DFT results

| crystal | space group | system | method | remark | result | measured |
|---|---|---|---|---|---|---|
| fcc copper(111)/monoclinic yttrium oxyorthogermanate (20-1) interface, coincidence cell 3 | - | - | r2SCAN+rVV10 | this method failed a lab check: work of separation | W_sep 0.957 J/m2 | - |
| TaCa2N3 | Cmc21, #36 | - | DFT (r2SCAN) | - | largest thickness-shear coupling k² 28.2 %; maximum e31,f of a clamped film 1.91 C m⁻²; (e31,f²/ε)_max 25.2 GPa | - |
| HgMn3Se2Te2 | P3m1, #156 | - | HSE12 | not the ground state | net magnetic moment μ 1.88 Bohr magnetons per atom | - |
| β-trilithium phosphate | - | point defect Cl_O, crystallographic site 4b, atomic coordinates (0.21, 0.69, 0.4) | hybrid DFT (HSE06) | further charges may be stable | trap level Et − Ev (-1/+1) 5.35 eV; trap depth Ec − Et (-1/+1) 2.66 eV | - |
| Al4SiO8 | C2/m, #12 | - | DFT (PBEsol) | - | average high-frequency dielectric constant 3.114; polarization-averaged long-wavelength refractive index 1.765 | Al4SiO8 (2:1 mullite, Pbam): refractive index 1.66 (approximate average index) |
| AgCu3O2 | R-3m | interstitial Cu | r2SCAN with HSE06 band edges | - | unpaired-electron count n_unp at a net charge of +1 0.00; unpaired-electron count n_unp at a net charge of 0 1 | - |
| Ag2BaSiS2Te2 | C2, #5 | (100) surface, 10.7 Å slab | HSE12s | - | surface electron affinity 3.52 eV | - |
| AlNiY | P-62m, #189 | - | r2SCAN+rVV10 | - | volume 17.9 Å³ per atom | - |
| MgP2 | Cmce | - | DFT (r2SCAN) | - | formation energy relative to the convex hull 66 meV atom⁻¹; cohesive energy 3.30 eV per atom; mass per unit volume 2.54 g/cm³ | - |
| Li2B2Se5 | C2/c, #15 | - | DFT (r2SCAN) | - | formation energy per atom -0.61 eV per atom | - |
| Sn3As2Te6 | R-3m | - | r2SCAN+rVV10 | - | formation energy relative to the convex hull 34 meV atom⁻¹; cohesive energy 3.00 eV per atom; mass per unit volume 6.44 g/cm³; energy of formation including the spin-orbit interaction -0.120 eV per atom | - |
| CdI2-type vanadium diiodide | P-3m1, #164 | - | MACE-MPA-0+D3(BJ) (machine-learned potential) | - | volume 32.4 Å³ per atom | - |
| CuCaSF | P4/nmm, #129 | conduction electrons | r2SCAN + SOC | - | maximum power factor divided by relaxation time at room temperature 2.5 ×10¹⁰ W/(m K² s); maximum power factor divided by relaxation time at 600 K 6.8 ×10¹⁰ W/(m K² s); maximum power factor divided by relaxation time at 900 K 12 ×10¹⁰ W/(m K² s) | - |
| Co3AlO6 | R-3 | - | DFT (r2SCAN) | - | net magnetic moment μ 0.00 Bohr magnetons per atom | - |
| LaP3O9 (lanthanum metaphosphate) | Cc, #9 | - | DFT (r2SCAN) | - | E(VB) − E(VB−1) 0.00 eV | - |
| BaMgF4 (barium magnesium fluoride) | Cmc21, #36 | point defect Li_Mg | r2SCAN with HSE06 band edges | - | no-phonon line energy for electron trapping by the defect in charge state 0 7.82 eV; Franck-Condon shift dFC for capture of an electron by a center of charge 0 2.74 eV; mean phonon energy Eph for capture of an electron by the 0 charge state 50 meV; lower limit of the Huang-Rhys parameter for electron capture at q = 0 55.1; classical barrier for nonradiative electron capture in the 0 charge state 2.35 eV; emission peak energy for radiative electron capture in charge state 0 5.08 eV | - |
| Sn8FeCa4 | Pmm2, #25 | - | DFT (r2SCAN) | - | electronic DOS at the Fermi energy 0.55 per eV per atom | - |
| ZnMgLa2Te5 | Cmc21, #36 | point defect Zn_Mg, defect formation energy minimized over growth conditions | r2SCAN+rVV10 with HSE06 band edges | - | formation energy at the VBM for charge state 0 0.65 eV; formation energy at the VBM for charge state -1 2.41 eV; formation energy at the VBM for charge state -2 4.29 eV | - |
| In2Zn2O5 | P63/mmc, #194 | - | DFT (r2SCAN) | - | conduction-band Fröhlich electron–phonon coupling constant 1.07; polaronic binding energy of a conduction electron 59 meV; conduction-band polaron mass 0.24 m₀; mean polar LO phonon energy 54 meV | - |
| gamma-magnesium orthosilicate | - | - | DFT (r2SCAN) | without LO-TO splitting | ω_max(Γ) 835 cm-1 | highest zone-centre phonon 834 cm⁻¹ (Raman) |
| InZn2Rh | I4/mmm, #139 | - | DFT (r2SCAN) | - | R(450 nm) 50 %; R(550 nm) 49 %; R(633 nm) 47 %; R(650 nm) 47 % | - |
| Ni3Pt4CoSi4 | Pm, #6 | -3% biaxial strain parallel to (001) | DFT (PBEsol) | - | volume 12.2 Å³ per atom | - |
| diyttrium carbide electride | R-3m, #166 | (0001) in-plane biaxial strain of +1.6%, no out-of-plane cell relaxation | BEEF-vdW | - | lowest zone-center optical phonon frequency (negative if imaginary) 123.3 cm-1 | - |
| VCrAgSe4 | Imma, #74 | - | r2SCAN+rVV10 | - | formation energy per atom -0.68 eV per atom | - |